Formula, Space group, System, Functional, Remark, Result, observed
Ba3Ta2Se9, P21/c, -, LAK, -, theoretical minimum vertical gap between the valence and conduction bands 1.88 eV, "band gap 1.6 eV (monoclinic Ba3TM2Se9 type, powder, 298 K, UV-vis diffuse reflectance)"
YAuZnIn, F-43m, -, r2SCAN meta-GGA, -, N(EF) including spin-orbit coupling 0.28 per eV per atom, -
HfSiAs, P4/nmm, -, r2SCAN meta-GGA, -, bulk modulus 131 GPa, -
Ta2PdAl3, P6_3/mmc, -, HSE06 hybrid DFT, -, "near-Fermi-level density of states (DOS, window half-width ≈ 0.4 eV) 0.290 states/eV per atom", -
Ca2AgZn, P4/mmm, -, r2SCAN meta-GGA, -, main component Vzz of the EFG tensor at Ca 0.08 ×10²¹ V/m²; (Vxx − Vyy)/Vzz at the Ca site 0.63; modulus of the calcium nuclear quadrupole coupling e²Qq/h 0.078 MHz; maximum calcium nuclear quadrupole resonance (NQR) frequency 0.016 MHz; main component Vzz of the EFG tensor at Ag 2.00 ×10²¹ V/m²; (Vxx − Vyy)/Vzz at the Ag site 0.00, -
NaLiSiH6, P312, "neutral Li-on-Si antisite, 72-atom cell", r2SCAN meta-GGA, -, theoretical maximum gap around the Fermi energy 1.571 eV; theoretical occupied-unoccupied gap 0.000 eV, -
Fr3Cd2Cl7, I4/mmm, -, r²SCAN+rVV10 shifted to the HSE06 gap, -, ordinary index no at 589 nm (E ⊥ c) 1.79; refractive index n in the crystallographic c direction at λ = 589 nm 1.80, -
RaYBr5, C2/c, -, r²SCAN+rVV10, -, average QTAIM atomic volume of Ra 30.9 Å^3; average QTAIM atomic volume of Y 14.9 Å^3; average QTAIM atomic volume of Br 33.9 Å^3, -
SrNi2(PO4)2, P-1, -, r²SCAN+U, -, vibrational free energy at 50 K 85 meV atom⁻¹; vibrational free energy at 100 K 84 meV atom⁻¹; vibrational free energy at 200 K 75 meV atom⁻¹; vibrational free energy at 298 K 61 meV atom⁻¹; vibrational free energy at 600 K -17 meV atom⁻¹; vibrational free energy at 1000 K -172 meV atom⁻¹, -
Sr2NdSbO6, P21/c, "(10-1) surface, ending in O over O and O", r2SCAN meta-GGA, -, γ_surf 1.19 J/m2, -
Ag8SbP2, C2/m, -, r2SCAN meta-GGA, -, V/N 18.9 Å^3/atom, -
diamond cubic silicon, -, Pt_Si-B_Si associate, HSE06 hybrid DFT, -, net spin moment at charge +1 0 μB; net spin moment at charge 0 1 μB; net spin moment at charge -1 0 μB, -
Sr3Ca5Mn7TiO24, Cm, -, r²SCAN+U, -, V/N 10.7 Å^3/atom, -
Sr2SnO4 (strontium orthostannate), Pbam, for T = 600 K, r2SCAN meta-GGA, -, "κph 4.4 W m⁻¹ K⁻¹; lattice contribution to thermal conductivity in the isotopically pure limit 4.4 W m⁻¹ K⁻¹; phonon thermal conductivity for a grain size of 100 nm 3.2 W m⁻¹ K⁻¹; phonon thermal diffusivity Dph 1.6 mm²/s; CV/V 2.66 MJ/(m³ K); anharmonic linewidth/frequency (heat-capacity-weighted, %) 4.6", -
BaMo3Te3, P6_3/m, -, r²SCAN+rVV10, "metallic, and in good metals electrons carry most of the heat", B/G ratio 1.71; longitudinal wave velocity 3.68 km/s; vt 2.11 km/s; average speed of sound 2.35 km/s; TD 236 K; minimum lattice thermal conductivity 0.50 W m⁻¹ K⁻¹, -
Na3ZnF6, C2/m, -, HSE06 hybrid DFT, -, E_f -2.33 eV per atom, -